Compound & Symmetry & Case & Theory & Remark & Result & expt. \\
\hline
Al2SiTe & #122 & Te_Si & HSE06 & further charges may be stable & transition level above valence band (+2/+1) 1.44 eV; transition level below conduction band (+2/+1) 0.14 eV; transition level above valence band (+1/0) 1.55 eV; transition level below conduction band (+1/0) 0.03 eV & - \\
Sr2Pt4InGe3 & P-4m2 & - & r²SCAN & - & permittivity at 633 nm (ε1) -8.1; permittivity at 633 nm (ε2) 16 & - \\
Y5InSe4 & I4/m & neutral Y interstitial, 30-atom cell & HSE06 & - & density of states within about 0.4 eV of the Fermi level 0.354 states/eV per atom & - \\
Sr2Ga2SiO7 & P21 & - & r²SCAN & - & volume 14 Å³ per atom & - \\
L12 titanium trialuminide & - & +1% equibiaxial strain in (001) & HSE03 & - & calculated band gap 0.0 eV & unstrained TiAl3 (phase not stated): band gap = 0 eV (metallic, no gap) \\
HfPtGa5 & P4/mmm & - & r²SCAN & - & nearest neighbours (Pt–Ga) 2.56 Å; nearest neighbours (Ga–Ga) 2.82 Å; nearest neighbours (Hf–Ga) 2.85 Å & - \\
C12H13NO3S & P21 & - & r2SCAN+rVV10 & - & electron mass (along a) 3.8 m_e; electron mass (along b) 5.8 m_e; electron mass (normal to the ab plane) 43 m_e & - \\
Ba5Ru2O9Cl2 & #194 & absolute temperature 300 K & r²SCAN & - & cubic forces at classical thermal displacements percent of harmonic 17; four phonon percent of heat carrying phonons scattering 18; tunnelling percent of conductivity 18 & - \\
V3Si2O8 & Pc & at 300 K & r2SCAN+U & - & frequency below which heat is carried in 100 nm grains (50%) 113 cm-1; frequency below which heat is carried in 100 nm grains (90%) 253 cm-1 & - \\
Sr2Cu2Sn intermetallic & #71 & - & r²SCAN & - & colour CIELAB (L*) 81; colour CIELAB (a*) -2; colour CIELAB (b*) 12; colour CIELAB (C*) 12 & - \\
Ba3C (barium carbide) & #67 & at the lattice parameters of Ba3O & r2SCAN+D3(BJ) & - & density of states within about 0.2 eV of the Fermi level 1.065 states/eV per atom & - \\
CsNaCd2P2 (cesium sodium cadmium phosphide) & #99 & - & MACE-MPA-0 (machine-learned potential) & without LO-TO splitting & top optical phonon 230 cm⁻¹ & - \\
α-spodumene (LiAlSi2O6) & - & - & vdW-DF-cx & - & lattice constant a 9.531 Å; lattice constant b 8.406 Å; lattice constant c 5.242 Å; cell angle β 110.23 degrees & a = 5.22, b = 8.395, c = 9.099 Å (monoclinic pyroxene (alpha-spodumene), single crystal, 294 K, I2/a setting, single-crystal X-ray diffraction, on the paper's own axes) \\
SrV2O5 (strontium vanadium oxide) & #59 & (101) surface & r²SCAN & - & surface ionization energy 3.9 eV & - \\
Nb4VCrC2N4 & #8 & -3% equibiaxial strain in (100) & PBEsol & - & lowest optical phonon at the zone centre (negative if imaginary) 185.5 cm⁻¹ & - \\
Co2ScSnO6 (cobalt scandium tin oxide) & #146 & - & r2SCAN+U and HSE06 & signs depend on the cell's orientation & piezoelectric stress coefficient (e11) 0.01 C/m²; piezoelectric stress coefficient (e14) -0.06 C/m²; piezoelectric stress coefficient (e15) 0.07 C/m²; piezoelectric stress coefficient (e22) 0.32 C/m²; piezoelectric stress coefficient (e31) -0.41 C/m²; piezoelectric stress coefficient (e33) -1.04 C/m² & - \\
AgGaO2 (silver gallium oxide) & #33 & +0.5% equibiaxial strain in (100) & r²SCAN & - & onset of strong absorption (10 per μm) 3.248 eV; reflectance at 589 nm 13.19 %; refractive index at 589 nm 2.103; extinction coefficient at 589 nm 0.247; refractive index at 193 nm 1.926; extinction coefficient at 193 nm 0.710 & - \\
KBaYSi2O7 & #14 & v_Ba & r2SCAN with HSE06 band edges & further charges may be stable & unpaired electrons (charge +1) 1; unpaired electrons (charge -1) 1; unpaired electrons (charge -2) 0.00 & - \\
triclinic Chevrel phase EuMo6S8 & - & - & r²SCAN & - & field gradient Vzz (Eu) -15.1 ×10²¹ V/m²; field gradient's asymmetry (Eu) 0.03; quadrupole coupling size (Eu) 329 MHz; highest NQR line (Eu) 98.7 MHz & - \\
Mn2TiSnO6 (manganese titanium tin oxide) & #146 & - & r2SCAN+U & - & elastic constant (C11) 325 GPa; elastic constant (C12) 150 GPa; elastic constant (C13) 122 GPa; elastic constant (C33) 253 GPa; elastic constant (C44) 84.6 GPa; elastic constant (C14) 2.1 GPa & - \\
TiMo3Te8 & Cm & neutral Te vacancy (site 2 of 4), 24-atom cell, from the pure elements & rVV10 & - & defect formation energy 2.9 eV & - \\
Ba4Ga3Ge & Pmm2 & - & r²SCAN & - & elastic constant (C11) 57.1 GPa; elastic constant (C12) 15.9 GPa; elastic constant (C13) 11.7 GPa; elastic constant (C22) 51.5 GPa; elastic constant (C23) 19.9 GPa; elastic constant (C33) 29.6 GPa & - \\
RbLaCdTe3 & Cmcm & - & r2SCAN+rVV10 & - & electron density of states mass 0.83 m_e; effective density of conduction states at 300 K 1.9e+19 per cm³; distance to the next conduction band 0.14 eV; hole mass 0.77 m_e; hole density of states mass 1.2 m_e; effective density of valence states at 300 K 3.1e+19 per cm³ & - \\
Ru2SeS3 & #148 & - & r2SCAN+rVV10 & - & energy of formation -0.6 eV per atom & - \\
NaCl-type yttrium monosulfide & - & - & PET-OMat-S (machine-learned potential) & without LO-TO splitting & top optical phonon 282 cm⁻¹ & - \\
Y2PtSn & P21/m & - & r²SCAN & - & resistivity times mean free path along worst axis 128 ×10⁻¹⁶ Ω m² & - \\
Ta3Cr & P4/mmm & - & r²SCAN & - & energy of formation 0.1 eV per atom & - \\
Zr2V3Fe intermetallic & #194 & - & r2SCAN + SOC & - & orbital moments (spins along c, Zr) 0.000 μB; orbital moments (spins along c, V) -0.013 μB; orbital moments (spins along a, Zr) -0.003 μB & - \\
WCr2Ga intermetallic & #123 & - & r²SCAN & - & resistivity times mean free path along worst axis 52.8 ×10⁻¹⁶ Ω m²; spin polarisation of current -4 % & - \\
TiCoPtAl intermetallic & #216 & - & r²SCAN & - & elastic constant (C11) 260 GPa; elastic constant (C12) 153 GPa; elastic constant (C44) 129 GPa & - \\
TlBi3F10 (thallium bismuth fluoride) & #225 & - & r²SCAN & - & rms displacement along one axis at 0 K (Tl) 0.048 Å; rms displacement along one axis at 0 K (Bi) 0.031 Å; rms displacement along one axis at 0 K (F) 0.071 Å & - \\
Ta3NbAs2P2 & #8 & - & PET-MAD-S 1.6 (machine-learned potential) & - & volume 17 Å³ per atom & - \\